Simulation summary

Compound & Space group & measured & Method & Result \\
\hline
BaPt2ZnAl & #119 & - & r²SCAN & field gradient Vzz (Ba) 3.91 ×10²¹ V/m²; field gradient's asymmetry (Ba) 0.00; quadrupole coupling size (Ba) 22.3 MHz; highest NQR line (Ba) 11.2 MHz; field gradient Vzz (Zn) 2.12 ×10²¹ V/m²; field gradient's asymmetry (Zn) 0.00 \\
Rb3KMg2H8 & #164 & - & r²SCAN & field gradient Vzz (K) -1.22 ×10²¹ V/m²; field gradient's asymmetry (K) 0.00; quadrupole coupling size (K) 1.77 MHz; highest NQR line (K) 0.887 MHz; field gradient Vzz (Mg) -1.28 ×10²¹ V/m²; field gradient's asymmetry (Mg) 0.00 \\
Sr2Ca6RhPt & #225 & - & r²SCAN & field gradient Vzz (Sr) 0.00 ×10²¹ V/m²; field gradient Vzz (Ca) -4.31 ×10²¹ V/m²; field gradient's asymmetry (Ca) 0.00; quadrupole coupling size (Ca) 4.25 MHz; highest NQR line (Ca) 0.910 MHz; field gradient Vzz (Rh) 0.00 ×10²¹ V/m² \\
Sc2ZrCu & #123 & - & r²SCAN & field gradient Vzz (Sc) -0.87 ×10²¹ V/m²; field gradient's asymmetry (Sc) 0.00; quadrupole coupling size (Sc) 4.64 MHz; highest NQR line (Sc) 0.995 MHz; field gradient Vzz (Zr) -1.32 ×10²¹ V/m²; field gradient's asymmetry (Zr) 0.00 \\
LuOsB2 & #62 & - & r²SCAN & field gradient Vzz (Lu) 6.84 ×10²¹ V/m²; field gradient's asymmetry (Lu) 0.20; quadrupole coupling size (Lu) 577 MHz; highest NQR line (Lu) 123 MHz; field gradient's asymmetry (B) 0.88 \\
V2Pd8Al & #12 & - & r²SCAN & field gradient Vzz (V) 1.60 ×10²¹ V/m²; field gradient's asymmetry (V) 0.61; quadrupole coupling size (V) 2.01 MHz; highest NQR line (V) 0.414 MHz; field gradient Vzz (Al) -1.03 ×10²¹ V/m²; field gradient's asymmetry (Al) 0.22 \\
Nb6MoRu & Pm-3 & - & r²SCAN & field gradient Vzz (Nb) 12.8 ×10²¹ V/m²; field gradient's asymmetry (Nb) 0.08; quadrupole coupling size (Nb) 99.0 MHz; highest NQR line (Nb) 16.5 MHz; field gradient Vzz (Mo) 0.00 ×10²¹ V/m²; field gradient Vzz (Ru) 0.00 ×10²¹ V/m² \\
C13H12Br2N2Zn & #2 & - & r2SCAN+rVV10 & field gradient Vzz (Zn) 4.86 ×10²¹ V/m²; field gradient's asymmetry (Zn) 0.35; quadrupole coupling size (Zn) 14.3 MHz; highest NQR line (Zn) 4.20 MHz \\
Cs2CaAg2(SCN)6·2H2O & #14 & - & r2SCAN+rVV10 & field gradient Vzz (Ca) 1.94 ×10²¹ V/m²; field gradient's asymmetry (Ca) 0.22; quadrupole coupling size (Ca) 1.91 MHz; highest NQR line (Ca) 0.408 MHz; field gradient Vzz (O) -13.5 ×10²¹ V/m²; field gradient's asymmetry (O) 0.80 \\
BaLaMg10 & #47 & - & r²SCAN & field gradient Vzz (Ba) -1.73 ×10²¹ V/m²; field gradient's asymmetry (Ba) 0.87; quadrupole coupling size (Ba) 9.87 MHz; highest NQR line (Ba) 5.52 MHz; field gradient Vzz (La) 1.15 ×10²¹ V/m²; field gradient's asymmetry (La) 0.69 \\
SrY2S3 & #71 & - & r²SCAN & field gradient Vzz (Sr) -2.92 ×10²¹ V/m²; field gradient's asymmetry (Sr) 0.50; quadrupole coupling size (Sr) 21.6 MHz; highest NQR line (Sr) 3.52 MHz; field gradient Vzz (Y) 2.77 ×10²¹ V/m²; field gradient's asymmetry (Y) 0.01 \\
AgCu2TaS4 & #111 & - & r²SCAN & field gradient Vzz (Ag) -5.11 ×10²¹ V/m²; field gradient's asymmetry (Ag) 0.00; field gradient Vzz (Cu) -1.33 ×10²¹ V/m²; field gradient's asymmetry (Cu) 0.43; quadrupole coupling size (Cu) 7.07 MHz; highest NQR line (Cu) 3.64 MHz \\
Na3PO3Se & #161 & - & r²SCAN & field gradient Vzz (Na) -0.86 ×10²¹ V/m²; field gradient's asymmetry (Na) 0.43; quadrupole coupling size (Na) 2.16 MHz; highest NQR line (Na) 1.11 MHz; field gradient Vzz (P) 3.55 ×10²¹ V/m²; field gradient's asymmetry (P) 0.00 \\
Cu3CdCl8 & C2/m & - & r2SCAN+U+rVV10 & field gradient Vzz (Cd) 11.9 ×10²¹ V/m²; field gradient's asymmetry (Cd) 0.25 \\
As2S3 & #166 & As2S3 (P21/c): NQR frequency 71.94 MHz (for As, the higher of two lines of ⁷⁵As, at room temperature, by spin-echo nuclear quadrupole resonance, on a coarse powder) & r2SCAN+rVV10 & field gradient Vzz (As) -0.20 ×10²¹ V/m²; field gradient's asymmetry (As) 0.00; quadrupole coupling size (As) 1.51 MHz; highest NQR line (As) 0.755 MHz \\
CeMgNi2As2 & #164 & - & r²SCAN & field gradient Vzz (Mg) 0.50 ×10²¹ V/m²; field gradient's asymmetry (Mg) 0.00; quadrupole coupling size (Mg) 2.39 MHz; highest NQR line (Mg) 0.716 MHz; field gradient Vzz (Ni) 3.37 ×10²¹ V/m²; field gradient's asymmetry (Ni) 0.01 \\